Reported measurements

Q: What unit cell volume has been measured for PuPt3 (Pm-3m, 4 atoms per cell, powder, Debye-Scherrer X-ray diffraction)?
A: 69.17 Å³.

Q: What unit cell volume has been measured for C9H8BrIOSe (P21, Z = 2, 293 K, diffraction)?
A: 586 Å³.

Q: What unit cell volume has been measured for HgBa2CaCu2O6 (Hg-1212, P4/mmm, Z = 1)?
A: 189.4 Å³.

Q: What unit cell volume has been measured for Al2Cu (C16 type, I4/mcm, Z = 4)?
A: 179.7 Å³.

Task: give the experimental result for Rb2KRhF6 (elpasolite, Fm-3m, Z = 4, powder).
Answer: unit cell volume 699.3 Å³

Q: What unit cell volume has been measured for Bi4Au2O9 (Pbca, 120 atoms per cell, diffraction)?
A: 1807 Å³.

Q: What unit cell volume has been measured for BaThO3 (cubic, Pm-3m, Z = 1)?
A: 90.46 Å³.

Task: give the experimental result for InCo3SnS2 (alloy, R-3m, hexagonal axes, Z = 3, 298 K, neutron powder diffraction).
Answer: unit cell volume 329.4 Å³